r2SCAN+rVV10 run on HgSe (Pm-3n) (remark: elastically unstable) finished: elastic constant (C11) = 53.4 GPa, elastic constant (C12) = 28.3 GPa, elastic constant (C44) = -1.9 GPa
r2SCAN run on LaGa2Sn (P4/mmm) finished: unscreened plasma energy of free electrons = 6.65 eV, least unscreened plasma energy over polarisations = 6.49 eV, lowest plasmon = 13.35 eV, plasmonic quality −ε1/ε2 at 633 nm = 0.75, sunlight absorbed by an opaque piece = 27 %, daylight through a 10 nm film = 19 %
r2SCAN run on Pd3AuBi (P21/m) finished: colour CIELAB (L*) = 81, colour CIELAB (a*) = 0.00, colour CIELAB (b*) = 8, colour CIELAB (C*) = 8
HSE06+SOC run on Ti2CeO6 (C2/c, #15), hole carriers finished: highest power factor over relaxation time (300 K) = 14 ×10¹⁰ W/(m K² s), highest power factor over relaxation time (600 K) = 24 ×10¹⁰ W/(m K² s), highest power factor over relaxation time (900 K) = 27 ×10¹⁰ W/(m K² s)
r2SCAN+rVV10 run on TaHSeS (R3m) finished: mean electron mass = 0.64 m_e
r2SCAN run on Ru2NbY2 (Immm, #71) finished: field gradient Vzz (Ru) = 7.98 ×10²¹ V/m², field gradient's asymmetry (Ru) = 0.35, quadrupole coupling size (Ru) = 88.7 MHz, highest NQR line (Ru) = 26.0 MHz
r2SCAN+rVV10 run on Ge3TeSe8 (R-3m), on the lattice of Sn3TeSe8 finished: lowest optical phonon at the zone centre (negative if imaginary) = 62.40 cm⁻¹
r2SCAN+rVV10 run on NbLa3S5 (C2/m, #12) finished: density = 5.37 g/cm³, energy above competing phases = 107 meV/atom, cohesive energy = 6.02 eV/atom, states at Fermi level = 0.34 per eV per atom
SevenNet-l3i5+D3(BJ) (machine-learned potential) run on Y2SrBaO5 (P1, #1) finished: volume = 16.9 Å³/atom
r2SCAN run on Ta6S (C2/c) finished: states at the Fermi level per eV per atom of its element (Ta 5d) = 0.55, states at the Fermi level per eV per atom of its element (S 3p) = 0.067
r2SCAN run on amorphous Co0.69Y0.24B0.07 (remark: a learned potential made the glass) finished: density = 6.862 g/cm³, formation energy = 0.002 eV/atom
r2SCAN run on Sn2Y4Sb (I-42d, #122) finished: volume = 28.4 Å³/atom
r2SCAN+rVV10 run on C8H4Br6 (P21/c, #14) finished: mean Bader basin volume (C) = 9.6 Å³, mean Bader basin volume (H) = 5.4 Å³, mean Bader basin volume (Br) = 33.2 Å³
r2SCAN+rVV10 run on Cs2H2Cl3F (Fmm2) finished: hole mass (along b) = 0.66 m_e, hole mass (along a) = 7.8 m_e, hole mass (along c) = 24 m_e
r2SCAN+rVV10 run on ZrPu2K3S6 (C2/m, #12) finished: mean Bader charge (K) = 0.80 e, mean Bader charge (Pu) = 1.72 e, mean Bader charge (Zr) = 2.11 e, mean Bader charge (S) = -1.32 e
r2SCAN with HSE06 band edges run on BeMgO2 (Pna21, #33), magnesium vacancy finished: zero phonon line (electron capture at charge -1) = 3.57 eV, relaxation energy (electron capture at charge -1) = 1.28 eV, mean phonon energy (electron capture at charge -1) = 93 meV, lower bound on the Huang Rhys factor (electron capture at charge -1) = 13.8, classical barrier to nonradiative capture (electron capture at charge -1) = 1.02 eV, emission peak if radiative (electron capture at charge -1) = 2.29 eV
r2SCAN run on Pb2PuO5 (C2/m) finished: net moment = 0.00 μB/atom
r2SCAN run on Zn2Pd2Mg (P4/mbm, #127) finished: permittivity at 633 nm (ε1) = -8.7, permittivity at 633 nm (ε2) = 15
r2SCAN run on Al4In2La3 (C2/m, #12) finished: unscreened plasma energy of free electrons = 3.45 eV, least unscreened plasma energy over polarisations = 2.96 eV, lowest plasmon = 12.18 eV, sunlight absorbed by an opaque piece = 50 %, daylight through a 10 nm film = 29 %, width of hyperbolic range = 0.00 eV
HSE06+SOC run on ZnCa2Sb2 (Cmc21, #36) finished: undoped conductivity over relaxation time (300 K) = 8.9e-05 ×10¹⁸ per Ω m s, undoped conductivity over relaxation time (600 K) = 0.027 ×10¹⁸ per Ω m s, undoped conductivity over relaxation time (900 K) = 0.24 ×10¹⁸ per Ω m s
r2SCAN+rVV10 run on rhombohedral lithium cobalt oxide (10-14) with a tetragonal lead chlorofluoride (001) overlayer finished: work of separation = 0.46 J/m², shortest distance across = 2.43 Å, interface dipole = -0.01 eV
r2SCAN run on Hf6CuAl2 (P-62m) finished: field gradient Vzz (Cu) = 6.28 ×10²¹ V/m², field gradient's asymmetry (Cu) = 0.00, quadrupole coupling size (Cu) = 33.4 MHz, highest NQR line (Cu) = 16.7 MHz, field gradient Vzz (Al) = 3.25 ×10²¹ V/m², field gradient's asymmetry (Al) = 0.00
r2SCAN run on Bi2AlHf4 (I4/mcm, #140) finished: volume = 23.2 Å³/atom
r2SCAN run on TlYSe2O8 (C2/m, #12) finished: mean Bader basin volume (Tl) = 31.8 Å³, mean Bader basin volume (Y) = 12.7 Å³, mean Bader basin volume (Se) = 8.5 Å³, mean Bader basin volume (O) = 18.1 Å³
r2SCAN+U and PBEsol+U run on FeTmO3 (P63cm, #185) finished: highest polar longitudinal frequency = 687 cm-1
r2SCAN run on Pt3Al5Si (C2/c) finished: resistivity times mean free path along worst axis = 14.0 ×10⁻¹⁶ Ω m²
r2SCAN run on Pd6GaTe (P4/mmm) finished: interband ε2 (0.5 eV) = 45, interband ε2 (0.75 eV) = 37, interband ε2 (1 eV) = 38, interband ε2 (1.25 eV) = 41, interband ε2 (1.5 eV) = 44, interband ε2 (2 eV) = 32
r2SCAN run on V2CaO5 (Pmmn, #59) finished: net moment = 0.00 μB/atom
r2SCAN+rVV10 run on Ga2Mg2Se2S3 (P-3m1, #164), at 600 kelvin finished: cubic forces at classical thermal displacements percent of harmonic = 26, four phonon percent of heat carrying phonons scattering = 14, tunnelling percent of conductivity = 7
HSE06 run on Zn3Pd5Sr4 (P-6m2, #187), mercury replacing zinc (site 2 of 2), 1 out of 9 finished: substitution energy = -0.18 eV
GLLB-SC run on Ga3AlO6 (R3, #146), (0001) biaxial strain, ε = +2% (remark: doubtful) finished: hole mass (harmonic mean over directions) = 1.877 m_e
r2SCAN+U run on AgNpO2(SeO3) (P-1) finished: volume = 14.9 Å³/atom; vs lab value: volume 14.67 Å³/atom (193 K, diffraction)